When Ga$_4$NAs$_2$Sb [I-42m] (at 1.5 GPa) is calculated with B1WC, the theoretical band gap is 1.34 eV.
When CaSn2S3 [P-3m1] (at 4.5 GPa) is calculated with r2SCANh+SOC, the theoretical band gap is 0.78 eV.
We ran r²SCAN on Ti3W2MoB4 [Amm2] and found that its theoretical band gap is 0.00 eV.
When Sc$_2$MoZn [P4/mmm] is calculated with HISS, the theoretical band gap is 0.00 eV.
We ran HSE on Ta$_2$NbO$_8$ [C2/m] and found that its theoretical band gap is 3.68 eV.
We ran HSE on NiCrTiS$_4$ [Imma] and found that its theoretical band gap is 0.00 eV.
We ran r²SCAN on BaPt$_2$Al$_2$ [I4/mmm] and found that its theoretical band gap is 0.00 eV.
We ran HSE on Li$_2$RaGeSe$_4$ [I-42m] (under uniaxial strain of -1.6% in the [100] direction) and found that its theoretical band gap is 2.46 eV.
We ran HSE on hexagonal lanthanum oxide [P-3m1] (applied [1-100]–[0001] shear of +4.5%) and found that its theoretical band gap is 5.24 eV. As measured, unstrained La2O3 (P-3m1) has a band gap of 6.0 eV (indirect, approximate).
When Ti$_3$Ta$_2$Zn [Cmmm] is calculated with HSE, the theoretical band gap is 0.00 eV.
We ran rSCAN on wurtzite cadmium selenide and found that its theoretical band gap is 1.08 eV. Measurements on it find a band gap of 1.75 eV (n-type).
We ran HSE on BaMgSn$_2$O$_6$ [P4/mmm] and found that its theoretical band gap is 2.94 eV.
When La$_2$IrO$_5$ [I4/m] (under biaxial strain of +1.6% in the (100) plane, other dimensions fixed) is calculated with GGA-PBEsol, the theoretical band gap is 0.00 eV.
We ran HSE on CsRbBa$_2$Hf$_2$Ta$_2$O$_{12}$ [Amm2] and found that its theoretical band gap is 3.26 eV.
When Na4Ho3YSe8 [R-3m] is calculated with HSE (remark: 4f levels left out), the theoretical band gap is 2.64 eV.
When scheelite-type hafnium silicate is calculated with mBEEF, the theoretical band gap is 5.52 eV. Measurements on HfSiO4 (amorphous) find a band gap of 6.0 eV.
When Ca$_6$SeS$_4$ [C2/m] is calculated with r2SCAN+D4, the theoretical band gap is 0.48 eV.
We ran r²SCAN on Y$_2$Ir$_3$AlSi$_4$ [P-4m2] and found that its theoretical band gap is 0.00 eV.
We ran vdW-DF on BaIn2O4 [P21/m] (+0.8% biaxial strain in the (100) plane) and found that its theoretical band gap is 2.28 eV. Experimentally, unstrained BaIn2O4 (monoclinic, P21/c) has a band gap of 2.8 eV (powder, diffuse reflectance).
We ran HSE06+D3(BJ) on Se4I4BrCl3 [P1] and found that its theoretical band gap is 1.68 eV.
We ran HSE on Zn$_3$Mn$_2$O$_7$ [Cmc2$_1$] and found that its theoretical band gap is 1.97 eV.
We ran r²SCAN on In$_7$N$_3$Sb$_4$ [R3] (at 2 GPa) and found that its theoretical band gap is 0.00 eV.
When Zn2Ge2As3P [C2] is calculated with HSE, the theoretical band gap is 1.36 eV.
When Mg2GeO4 [Fd-3m] is calculated with HSE, the theoretical band gap is 5.22 eV. In experiments on Mg2GeO4 (spinel, Fd-3m), the optical gap is 5.1 eV (film, spectroscopic ellipsometry).
We ran HSE on Rb6ScS4 [P63mc] and found that its theoretical band gap is 0.00 eV.
When BaMn2Sn2 [I4/mmm] is calculated with r²SCAN, the theoretical band gap is 0.00 eV.
When K2Sn2S5 [C2/c] (on the r2SCAN+rVV10 structure) is calculated with r2SCAN0, the theoretical band gap is 3.30 eV. Measurements on K2Sn2S5 (C2/c) find a band gap of 2.36 eV (monoclinic).
We ran HSE on PbMgPF [P4/nmm] and found that its theoretical band gap is 1.19 eV.
We ran HSE on Co$_2$IrBr$_8$ [P-1] and found that its theoretical band gap is 0.63 eV.
We ran SCAN+rVV10 on Hf$_3$B$_2$N [P-3m1] and found that its theoretical band gap is 0.00 eV.
When Pt$_6$Pd$_5$Ga [Immm] is calculated with GGA-PBEsol, the theoretical band gap is 0.00 eV.
We ran r²SCAN on Ni$_2$MnIrO$_8$ [Cmmm] and found that its theoretical band gap is 0.00 eV.